DFT results

LiNaSO4 (space group I-4) | r2SCAN+D3(BJ) | atomic volume 13.2 Å^3/atom; vs experiment: LiNaSO4 (P31c): volume = 11.83 Å³/atom (296 K, diffraction)
SrAg4Hg (space group P-6m2) | GGA-PBEsol | atomic volume 21.5 Å^3/atom
GaBP2 (space group P3m1, No. 156) | HSEsol | atomic volume 15.5 Å^3/atom
TlLiCs2Br6 (space group Fm-3m, No. 225) | r2SCAN+rVV10 | atomic volume 32.5 Å^3/atom
zinc-blende Si0.5Ge0.5 | GFN1-xTB (tight binding) | atomic volume 23.1 Å^3/atom
Al2Au2MgY (space group P-3m1, No. 164) | r2SCAN meta-GGA | atomic volume 19.4 Å^3/atom
CuPt2Ni3 (space group C2/m, No. 12) | r2SCAN meta-GGA | atomic volume 12.5 Å^3/atom
AgYO2 (space group P6_3/mmc, No. 194), at 4 gigapascals | GGA-PBEsol | atomic volume 15.6 Å^3/atom
YAsO4 (space group P21/c) | r2SCAN meta-GGA | atomic volume 12.4 Å^3/atom; vs experiment: YAsO4 (I41/amd): volume = 12.40 Å³/atom (diffraction)
NbGaCoS4 (space group P2/m, No. 10) | r2SCAN+rVV10 | atomic volume 17.1 Å^3/atom
Ru2ScSb (space group Fm-3m, No. 225) | r2SCAN meta-GGA | atomic volume 16.0 Å^3/atom
TlPuS2O8 (space group C2/m, No. 12) | r2SCAN meta-GGA | atomic volume 16.2 Å^3/atom
V3MnLi4O8 (space group C2/m, No. 12) | r2SCAN+U | atomic volume 9.0 Å^3/atom
TiZrGeSi3 (space group C2, No. 5) | r2SCAN+D3(BJ) | atomic volume 15.5 Å^3/atom
Ca2Ti2SnSiO10 (space group C2) | rigid-ion Morse (force field) | atomic volume 12.7 Å^3/atom
SnZn2SiN4 (space group Pmn2_1, No. 31) | r2SCAN meta-GGA | atomic volume 11.7 Å^3/atom
wurtzite GaSb (space group P6_3mc, No. 186) | HSE06 hybrid DFT | atomic volume 28.9 Å^3/atom
C17H16F2O2 (space group P-1) | r2SCAN+rVV10 | atomic volume 9.3 Å^3/atom
Al3CoY (space group Pnma, No. 62) | r2SCAN meta-GGA | atomic volume 17.3 Å^3/atom
ZrCu2O3 (space group P2_1/c, No. 14) | r2SCAN meta-GGA | atomic volume 13.1 Å^3/atom
CsPt4Ge3 (space group Cmcm) | r2SCAN meta-GGA | atomic volume 24.9 Å^3/atom
ZnSrOSe (space group R3m, No. 160) | rev-vdW-DF2 | atomic volume 20.9 Å^3/atom
AuKH2 (space group R-3m, No. 166) | GGA-PBEsol | atomic volume 20.9 Å^3/atom
LaScO3 (space group R3c) | r2SCAN meta-GGA | atomic volume 13.4 Å^3/atom; vs experiment: LaScO3 (Pnma): volume = 13.31 Å³/atom (diffraction)